YInSSe (R3m) | PET-OMat-S (machine-learned potential) | formation energy: -1.36 eV/atom
TiMn2 Laves phase | r²SCAN | formation energy: -0.13 eV/atom; vs expt.: formation enthalpy -86.75 kJ/mol, or -0.2997 eV/atom (298 K, drop calorimetry)
Mg2AlPaS6 (R3) | r²SCAN | formation energy: -1.53 eV/atom
Si2GeSn (P2/m) | HSE06 (remark: doubtful: it includes the strain energy of another functional's geometry) | formation energy: 0.15 eV/atom
Sc6CrS8 (I4/mmm) | r2SCAN+rVV10 | formation energy: -2.03 eV/atom
RbSr2TaO5 (Immm) | r²SCAN | formation energy: -2.99 eV/atom
Y6GeP2S3 (C2/m) | r²SCAN | formation energy: -2.00 eV/atom
Y5Ru2 (C2/c) | r²SCAN | formation energy: -0.32 eV/atom; vs expt.: formation enthalpy -191.1 kJ/mol (powder, direct synthesis calorimetry at 1473 K)
HfSbTe (C2/m) | r²SCAN | formation energy: -0.71 eV/atom
HfNi6Ge (P-6m2) | AM05 | formation energy: -0.35 eV/atom
Hf2WCu (P4/mmm) | LDA | formation energy: -0.06 eV/atom
TiAl3-type TaPd3 | BLYP | formation energy: -0.44 eV/atom; vs expt.: formation enthalpy -144.4 kJ/mol (direct synthesis calorimetry at 1473 K)
AlSiB3N3Te (P-3) | r²SCAN | formation energy: -0.99 eV/atom
PbAl2Te4 (P4/nbm) | r2SCAN+rVV10 | formation energy: -0.51 eV/atom
MnPd3Al2 (P4/mmm) | r²SCAN | formation energy: -0.78 eV/atom
HfZrTi2N4 (Pmm2) | LDA (remark: doubtful: it includes the strain energy of another functional's geometry) | formation energy: -2.05 eV/atom
Pr2CF2 (P-3m1) | rev-vdW-DF2 | formation energy: -2.35 eV/atom
Cs2TlCl5 (Pnma) | r2SCAN+rVV10 | formation energy: -1.74 eV/atom
VCd3 (Pm-3m) | MS0 (remark: doubtful: the cell isn't fully relaxed) | formation energy: 0.14 eV/atom
Ni2AuGa (Cmmm) | LAK (remark: doubtful: it includes the strain energy of another functional's geometry) | formation energy: -0.04 eV/atom
CdPd2Zn (Fm-3m) | RPA@r2SCAN | formation energy: -0.53 eV/atom
MoB-type WB | PBEsol | formation energy: -0.43 eV/atom; vs expt.: formation enthalpy -66.1 kJ/mol (tetragonal, 298 K)
KTbMo2O8 (Pbcn) | r²SCAN | formation energy: -2.65 eV/atom
ScPt2Cd (I-4m2) | HSE06 | formation energy: -0.97 eV/atom
GdNiAl (P-62m) | r²SCAN | formation energy: -0.55 eV/atom
TiMo (Cmmm) | PBEsol | formation energy: -0.09 eV/atom
Ag4SrPbO4 (C2) | MACE-MPA-0 (machine-learned potential) | formation energy: -0.95 eV/atom
WCr10 (C2/m) | PBEsol | formation energy: 0.04 eV/atom
Sr2Mg5Ag5 (Pmmm) | r²SCAN | formation energy: -0.20 eV/atom
Ca4AgO5 (I4/m) | r²SCAN | formation energy: -2.60 eV/atom
natrotantite (Na2Ta4O11) | r2SCANh | formation energy: -3.01 eV/atom
Pt6Cu5As (C2/m) | r²SCAN | formation energy: -0.14 eV/atom